compound, space group, theory, result, expt.
PdNa2H3, Fmm2, HSE, computed minimum direct band gap 1.84 eV; calculated density 2.89 g/cm3, -
BiSeCl, C2/m, HSE, computed minimum direct band gap 2.26 eV, -
Ba2TiOF6, Cc, GGA-PBE, computed minimum direct band gap 4.02 eV, -
Sr4GeO6, R-3c, HSE, computed minimum direct band gap 4.53 eV; calculated density 5.41 g/cm3; ΔE vs. competing phases 99 meV atom⁻¹, -
Ag2CdGeS4, Pmn21, HSE, computed minimum direct band gap 1.76 eV, "Ag2CdGeS4 (orthorhombic, Pna2_1, Pna21): band gap = 2.32 eV"
AgInF4, I41/amd, HSE, computed minimum direct band gap 2.26 eV, -
ZrHfSrBaO6, F-43m, HSE, computed minimum direct band gap 5.01 eV; calculated density 6.83 g/cm3; ΔE vs. competing phases 25 meV atom⁻¹, -
KMnH3, P63/mmc, r²SCAN+rVV10, computed minimum direct band gap 1.90 eV, -
CuRbO, Pnma, HSE, computed minimum direct band gap 2.42 eV, -
RbIO3, R3m, HSE, computed minimum direct band gap 3.78 eV, band gap = 4.0 eV (powder)
BiAgRb2Cl6, Fm-3m, HSE, computed minimum direct band gap 3.83 eV, -
TiCa2O4, P2_1/c, r²SCANh, computed minimum direct band gap 5.77 eV; calculated density 3.39 g/cm3; ΔE vs. competing phases 56 meV atom⁻¹, -
AgLiTe, I4/mmm, HSE, computed minimum direct band gap 2.71 eV, -
LuKSe2, R-3m, HSE, computed minimum direct band gap 3.79 eV; calculated density 5.48 g/cm3; ΔE vs. competing phases -156 meV atom⁻¹, -
TlSe-type InTe, -, HSE, computed minimum direct band gap 0.38 eV, "band gap = 0.4 eV (tetragonal TlSe-type, 77 K, scanning tunnelling spectroscopy)"
LaB3O6, C2/c, HSE, computed minimum direct band gap 7.34 eV; calculated density 4.20 g/cm3; ΔE vs. competing phases 1 meV atom⁻¹, "density = 4.2 g/cm³ (single crystal, X-ray density, X-ray diffraction)"
Li3AlO3, P-31m, HSE, computed minimum direct band gap 6.35 eV, -
Sn2ClF7, P-4m2, HSE, computed minimum direct band gap 3.87 eV, -
HgAgSCl, P2_1/m, r²SCAN, computed minimum direct band gap 2.15 eV, -
CsH2AsO4, Fdd2, HSE, computed minimum direct band gap 6.06 eV, -
Pd2SeS3, P2_1, HSE, computed minimum direct band gap 1.61 eV, -
MgBaKF5, P4/nmm, HSE, computed minimum direct band gap 8.33 eV, -
Hg2CsI5, I4/mcm, HSE, computed minimum direct band gap 2.36 eV, -
KAgO2, P21/c, r²SCAN+rVV10, computed minimum direct band gap 1.06 eV, -
SnBiBaCsTe5, Cmc2_1, HSE, computed minimum direct band gap 0.48 eV, -
BPO4, F-43m, HSE, computed minimum direct band gap 7.74 eV, -
WSrK2O5, P4mm, r²SCAN, computed minimum direct band gap 2.25 eV, -
AlBe2NaTe4, Pc, HSE, computed minimum direct band gap 2.53 eV, -
Rb2CaBeF6, Fm-3m, HSE, computed minimum direct band gap 9.78 eV, -
K2PdPt2Se4, Fmmm, HSE, computed minimum direct band gap 1.23 eV, -
TaLi7O6, R3, HSE, computed minimum direct band gap 6.36 eV, -
KVBr6, C2/c, HSE, computed minimum direct band gap 1.01 eV, -